compound  space group  functional  effective isotropic shear modulus μ [GPa]  Young's modulus of a randomly oriented polycrystal [GPa]  polycrystalline Poisson's ratio ν  C11 [GPa]  C12 [GPa]  C13 [GPa]  measured
hcp elemental magnesium  -  optB88-vdW  16.7  43.2  0.293  59.1  26.2  21.5  shear modulus 17 GPa (298 K, annealed), Young's modulus 44 GPa (hcp), Poisson's ratio 0.28 (polycrystal, 293 K), C11 58.1 GPa, C12 25.6 GPa (single crystal, 298 K, adiabatic, ultrasonic pulse), C13 21.57 GPa (single crystal, 300 K)
sodium nitrite  Imm2  r2SCAN  13.0  34.1  0.313  37.2  24.7  11.6  -
α-diiron trioxide  R-3c  RPBE  62.7  166  0.326  269  131  99.8  shear modulus 93 GPa (trigonal, polycrystal, 293 K), Young's modulus 228 GPa (298 K), Poisson's ratio 0.308 (hematite, polycrystal, 298 K, ultrasonic interferometry), C11 355.9 GPa (single crystal, 298 K, ultrasonic)
cubic perovskite potassium trifluoromanganate  Pm-3m  revTPSS  28.7  74.8  0.304  114  38.2  38.2  shear modulus 32.5 GPa (VRH average of elastic constants of Aleksandrov et al.), Poisson's ratio 0.294 (perovskite, single crystal, 298 K, Hill average of single-crystal constants, ultrasonic pulse), C11 115.3 GPa (perovskite, 293 K, sound velocity), C12 39.7 GPa (perovskite, 293 K, sound velocity)
Ba2YCu4O8  Cmmm  r2SCAN  50.3  132  0.314  285  78.6  112  -
α-MoSi2  I4/mmm  SCAN  190  441  0.164  426  111  92.9  shear modulus 162.9 GPa (tetragonal, 298 K, sample density 5.966 g/cm3, about 95% dense), Young's modulus 440 GPa (at room temperature), Poisson's ratio 0.165 (tetragonal, 298 K, about 95% dense, 5.966 g/cc), C11 410 GPa (C11b, single crystal, 0 K values), C12 104.2 GPa, C13 87.5 GPa (C11b, single crystal, 0 K values)
rutile-type nickelous fluoride  -  vdW-DF2  38.1  102  0.337  125  97.3  77.4  shear modulus 45.9 GPa (rutile, 300 K, Hill average from single-crystal elastic constants, ultrasonic pulse), Poisson's ratio 0.331 (rutile, 300 K, Hill average from single-crystal elastic constants, ultrasonic pulse), C11 145 GPa (300 K, ultrasonic pulse superposition), C12 110.4 GPa (300 K, ultrasonic pulse superposition), C13 90.9 GPa (300 K, ultrasonic pulse superposition)
zinc-blende cadmium(II) telluride  F-43m  r2SCANh  14.8  39.6  0.338  52.5  34.8  34.8  shear modulus 14.2 GPa, Young's modulus 35.9 GPa (ceramic, 298 K, hot pressed), Poisson's ratio 0.4, C11 53.3 GPa (zinc blende), C12 36.9 GPa (300 K)
rock-salt titanium(IV) carbide  -  LAK  196  470  0.200  534  125  125  shear modulus 193 GPa (298 K), Young's modulus 462 GPa (298 K), Poisson's ratio 0.19 (bulk value), C11 500 GPa (cubic, single crystal, 298 K), C12 113 GPa (cubic, single crystal, 298 K)
LiCrGe2O6  P2_1/c  r2SCAN+D3  64.6  163  0.262  210  88.1  73.9  -